Simulation summary

Formula  Symmetry  System  Functional  Result  measured
cubic SrVO3  Pm-3m  u: 12.0, j: 1.28, double counting: following, kelvin: 1200  PBEsol+DMFT at 1200 K with U = 12 eV and J = 1.28 eV, paramagnetic  paramagnet's gap by DMFT 0.0 eV; mass enhancement by DMFT 2.2; electronic heat capacity coefficient γ by DMFT, per formula unit 9.7 mJ/(mol K²); paramagnet's largest lasting local moment along one axis by DMFT 0.9 μB; largest instantaneous local moment along one axis by DMFT 1.71 μB  SrVO3 (Pm-3m): Sommerfeld coefficient 8.2 mJ/(mol K²) (from about 0.5 to 20 K, by heat-pulse calorimetry, on a polycrystal)
inverse perovskite Sc3InC  -  -  GGA-PBEsol  lowest optical phonon at the zone centre (negative if imaginary) 140.6 cm⁻¹; mean linear thermal expansion coefficient at 300 K 7.958 10⁻⁶/K; mean Grüneisen parameter at 300 K 1.270; heat capacity at constant pressure at 300 K 110.25 J/(mol K); entropy at 298.15 K 131.00 J/(mol K)  -
3C-SiC  F-43m  -  GGA-PBEsol  mean linear thermal expansion coefficient at 300 K 2.308 10⁻⁶/K; mean Grüneisen parameter at 300 K 0.705; heat capacity at constant pressure at 300 K 27.22 J/(mol K); entropy at 298.15 K 17.096 J/(mol K)  linear thermal expansion coefficient 4 10⁻⁶/K (cubic, single crystal, whisker), heat capacity 27 J/(mol K) (3C, 298 K), standard entropy 16.5 J/(mol K) (cubic, 298 K); SiC (phase not stated): Grüneisen parameter 0.76 (300 K)
thorium carbide ThC  No. 225  -  PET-OMat, quasi-harmonic to first order, at constant pressure (on a structure that the potential relaxed and DFT didn't)  heat capacity at constant pressure at 300 K by a learned potential 46.2 J/(mol K)  heat capacity 45.1 J/(mol K) (NaCl type)